In11Mo12O48Y in Cmmm by r2SCAN+U (remark: the magnetic order is undecided) -> largest local moment 0.56 μB, magnetization 0.08 T
La2AlTe in Cmcm by r2SCAN+rVV10 (remark: the magnetic order is undecided) -> largest local moment 0.06 μB, magnetization 0.02 T, absolute spin polarisation at the Fermi level 13 %
CeScCdH7 in Pm by r2SCAN+rVV10 (remark: the magnetic order is undecided) -> largest local moment 1.00 μB, magnetization 0.15 T, absolute spin polarisation at the Fermi level 55 %
Nb8V in I4/mmm by DFT (r2SCAN) -> largest local moment 1.59 μB, energy of the lowest non-ferromagnetic order relative to the ferromagnetic state -49 meV per magnetic atom
Cu5F2LiNa4O6 in P21/m by r2SCAN+U (remark: the magnetic order is undecided) -> largest local moment 0.64 μB, magnetization 0.11 T, absolute spin polarisation at the Fermi level 84 %, energy of the lowest non-ferromagnetic order relative to the ferromagnetic state 0.0 meV per magnetic atom
Cu3FeS4 in I-42m by DFT (r2SCAN) -> largest local moment 3.27 μB, magnetization 0.25 T, absolute spin polarisation at the Fermi level 79 %, energy of the lowest non-ferromagnetic order relative to the ferromagnetic state 112 meV per magnetic atom
CoFeSiTi2 in Cm by DFT (r2SCAN) -> largest local moment 2.15 μB
NaO3Os in R-3 by hybrid DFT (HSE06) -> largest local moment 1.34 μB, magnetization 0.00 T, energy of the lowest non-ferromagnetic order relative to the ferromagnetic state -166.5 meV per magnetic atom [measured: NaO3Os (perovskite, Pnma): ordered moment 1 μB (for Os)]